Compound	Symmetry	System	Theory	Remark	Result	experiment
film of TeO3(10-11) on AlGaN2(010) [wurtzite (10-10)]	-	-	r2SCAN+rVV10	-	separation work 2.11 J/m^2; shortest nearest-neighbour distance across the interface 1.48 Å; interface dipole Δ 2.97 eV	-
rhombohedral indium trifluoride	R-3c	interstitial copper atom (Cu_i), growth conditions giving the lowest defect formation energy	r2SCAN with HSE06 band edges	further charges may be stable	formation energy E_f of the defect with charge +3 for a Fermi level at the top of the valence band -8.03 eV; formation energy E_f of the defect with charge +2 for a Fermi level at the top of the valence band -7.27 eV; formation energy E_f of the defect with charge +1 for a Fermi level at the top of the valence band -3.58 eV	-
cubic K2URuO6	Fm-3m	-	r²SCAN	-	N(EF) 0.24 per eV per atom	-
La2MgPtO6	P21/c	Mg vacancy, in the growth that favours it most	r2SCAN with HSE06 band edges	further charges may be stable	ΔHf (EF = E_VBM + Eg/2) -0.19 eV	-
monoclinic Hg3VS2F6	C2/m	evaluated at temperature T = 300 K	r2SCAN+U+rVV10	-	a-axis phonon thermal conductivity κph 0.98 W m⁻¹ K⁻¹; κL along b 1.4 W m⁻¹ K⁻¹; LTC along the c-axis 0.81 W m⁻¹ K⁻¹	-
tetragonal Zn2PtO4	P4_322	holes	r2SCAN + SOC	The holes are so heavy that they may hop rather than move in bands, which the calculation assumes	maximum S²σ/τ at room temperature 5.5 ×10¹⁰ W/(m K² s); maximum S²σ/τ at 600 K 8.0 ×10¹⁰ W/(m K² s); maximum S²σ/τ at 900 K 8.3 ×10¹⁰ W/(m K² s)	-
tetragonal ordered Cu3Ta0.5Nb0.5S4	P-4m2	-	r2SCAN shifted to the HSE06 gap	-	long-wavelength limit of the optical refractive index n∞ 2.51; ε∞ 6.31; refractive index at 589 nm 2.70; birefringence in the long-wavelength limit 0.000; birefringence Δn at 589 nm 0.000; photon energy hν at the 1 per micron onset of direct absorption 3.19 eV	-
CsRb2KH4	P4/mmm	-	r²SCAN	without LO-TO splitting	highest Γ-point phonon frequency 642 cm^-1	-
Fe2RhCl8	Cm	-	r2SCAN+U+rVV10 shifted to the HSE06 gap	-	n(589 nm) at 8° from the b axis 2.22; refractive index at 589 nm in a direction 13° from the a axis 2.38; n(589 nm) at 12° from c 2.73	-
Y2IrNi3	R-3m	-	r2SCAN+rVV10	-	E_f -0.54 eV atom⁻¹	-
Ba2HfSe3S	Immm	-	r2SCAN + SOC	-	r2SCAN band gap with spin-orbit coupling 0.86 eV	-
orthorhombic Ca6Ni2Sn	Immm	-	r²SCAN	-	spectral extent of optical hyperbolicity 0.00 eV; average interband ε₂ between 800 and 2500 nm 27	-
trigonal CaCdSnCl6	P-31c	-	r2SCAN+rVV10	-	energy above the hull (EAH) 38 meV/atom; E_coh 3.43 eV atom⁻¹; density 3.28 g/cc; spin-orbit-corrected formation energy per atom -1.776 eV atom⁻¹	-
tetragonal CaAuZn2Si	I4mm	-	r²SCAN	-	occupation n_5d per Au atom 9.8; mean energy of the filled gold 5d states measured from the Fermi level -5.09 eV; occupation n_3d per Zn atom 10; mean energy of the filled zinc 3d states measured from the Fermi level -7.52 eV; occupation n_3p per Si atom 4.1; mean energy of the filled silicon 3p states measured from the Fermi level -2.94 eV	-
Ca2MgAl	P4/mmm	-	r²SCAN	-	ε″ (interband, 0.5 eV) 117; ε″ (interband, 0.75 eV) 38; ε″ (interband, 1 eV) 11; ε″ (interband, 1.25 eV) 6.5; ε″ (interband, 1.5 eV) 9.0; ε″ (interband, 2 eV) 17	-
AgTaO3	R3c	-	PBE+D3	-	V/N 12.2 Å³/atom	volume = 12.10 Å³/atom (diffraction)